r2SCAN+U predicts that monoclinic V3O7 (P2_1/c, no. 14) has an average volume per atom of 15 Å³ per atom.
DFT-r2SCAN gives cubic LuAu5 (F-43m, no. 216) an average volume per atom of 19 Å³ per atom.
DFT-r2SCAN predicts that rhombohedral TaFe3 (R3m, no. 160) has an average volume per atom of 13 Å³ per atom.
MS1 gives AgF3 (P6322) an average volume per atom of 14 Å³ per atom.
DFT-r2SCAN predicts that manganese dicyanamide (MnC4N6) has an average volume per atom of 15 Å³ per atom. Experiment gives it a volume of 15.27 Å³/atom (123 K, diffraction).
r2SCAN+rVV10 gives triclinic NiAgZnBi2 (P1, no. 1) an average volume per atom of 22 Å³ per atom.
r2SCAN+D3(BJ) predicts that Se (C2221) (-2% uniaxial strain along [010]) (remark: doubtful: it relaxed to a cell whose proportions differ from the given one's by over 8%) has an average volume per atom of 29 Å³ per atom. In the lab, unstrained Se (P21/c) shows a volume of 30.28 Å³/atom (diffraction).
DFT-r2SCAN predicts that monoclinic CaO2 (C2/c, no. 15) has an average volume per atom of 12 Å³ per atom.
DFT-r2SCAN predicts that ScZr2N3 (Immm) has an average volume per atom of 12 Å³ per atom.
DFT-PBEsol predicts that Pt3Sb (P63/mmc) has an average volume per atom of 17 Å³ per atom.
DFT-r2SCAN gives rhombohedral SrRhCu2 (R3m, no. 160) an average volume per atom of 20 Å³ per atom.
PET-OMat-S (machine-learned potential) predicts that post-perovskite Fe2O3 ((010) in-plane biaxial strain of +1.2%) has an average volume per atom of 10 Å³ per atom. When unstrained Fe2O3 (R-3c) is measured, the volume is 10.06 Å³/atom (diffraction).
DFT-r2SCAN predicts that cubic Zr6SnTe (Pm-3, no. 200) has an average volume per atom of 22 Å³ per atom.
DFT-PBEsol gives hexagonal Au2CuSn3 (P6_322, no. 182) an average volume per atom of 21 Å³ per atom.
SevenNet-0 (machine-learned potential) gives Ba3NbSn2O9 (P-3m1) an average volume per atom of 15 Å³ per atom.
r2SCAN+U gives tetragonal Ra3Fe2O6 (I4/mmm, no. 139) an average volume per atom of 17 Å³ per atom.
DFT-r2SCAN predicts that orthorhombic PbZrS3 (Pnma, no. 62) has an average volume per atom of 25 Å³ per atom. Experimentally, it has a volume of 23.63 Å³/atom (diffraction).
Hartree-Fock+SOC predicts that tetragonal TaP (I4_1md, no. 109) ((001) in-plane biaxial strain of +0.8%) has an average volume per atom of 17 Å³ per atom.
DFT-r2SCAN gives cubic Y6ScS8 (Fm-3m, no. 225) an average volume per atom of 22 Å³ per atom.
DFT-r2SCAN predicts that YScMg (I4mm) has an average volume per atom of 27 Å³ per atom.
r2SCAN+rVV10 predicts that triclinic C9H9N3O2 (P-1, no. 2) has an average volume per atom of 9 Å³ per atom. In the lab, it shows a volume of 9.28 Å³/atom (298 K, diffraction).
DFT (LDA) predicts that rock salt ZnS ((001) in-plane biaxial strain of -0.8%) has an average volume per atom of 15 Å³ per atom. Experimentally, unstrained ZnS (P63mc) has a volume of 19.81 Å³/atom (diffraction).
DFT-HSE06 predicts that hexagonal ordered Hf0.5Zr0.5B2 (P6/mmm, no. 191) (superlattice period 1 + 1) has an average volume per atom of 10 Å³ per atom.
DFT-PBEsol predicts that delta-AuSn (P6_3/mmc, no. 194) (uniaxially strained by +1% along [0001]) has an average volume per atom of 23 Å³ per atom. In the lab, unstrained AuSn (P63/mmc) shows a volume of 22.35 Å³/atom (diffraction).
r2SCAN+rVV10 gives TaF5 (Cc) an average volume per atom of 13 Å³ per atom. In the lab, TaF5 (C2/m) shows a volume of 14.23 Å³/atom (diffraction).
SevenNet-0 (machine-learned potential) predicts that orthorhombic TiMoGe4 (Cmmm, no. 65) has an average volume per atom of 16 Å³ per atom.
DFT-PBEsol predicts that TiPdAl (P-62m) has an average volume per atom of 15 Å³ per atom.
optB86b-vdW gives monoclinic AsSeI (P2_1/c, no. 14) (remark: it relaxed far from the starting structure) an average volume per atom of 29 Å³ per atom. Experiment gives it a volume of 30.09 Å³/atom (diffraction).
DFT-r2SCAN predicts that cubic BeZrIrAl (F-43m, no. 216) has an average volume per atom of 15 Å³ per atom.
vdW-DF2 predicts that tetragonal TiTaWRu (P4mm, no. 99) has an average volume per atom of 17 Å³ per atom.
DFT-r2SCAN gives tetragonal Ti2MnAg (P4/mmm, no. 123) an average volume per atom of 15 Å³ per atom.
SevenNet-l3i5 (machine-learned potential) predicts that monoclinic SnPbMg2SeTe3 (Pm, no. 6) has an average volume per atom of 34 Å³ per atom.